Computed values

crystal; space group; method; result; measured
gadolinium manganese copper phosphide (Gd2Mn3Cu9P7); P-6; r²SCAN; magnetization M 0.44 μ_B/atom; -
gallium vanadium oxide (Ga2V3O8); C2/c; r2SCAN+U; "elastic modulus c11 285 GPa; elastic modulus c12 112 GPa; elastic modulus c13 127 GPa; elastic modulus c22 267 GPa; elastic modulus c23 125 GPa; elastic modulus c33 244 GPa"; -
spinel ZnCr2O4(100)/cubic GeTe(100) stack; -; r2SCAN+rVV10; "work of separation 1.49 J/m^2; minimum interfacial distance 1.82 Å; interface dipole barrier 1.35 eV"; -
ordered ZnS0.4Se0.6; Imm2; TPSSh; calculated lowest direct band-gap energy E_dir 2.407 eV; ZnS0.4Se0.6 (alloy, F-43m): band gap = 2.83 eV (film, optical transmittance)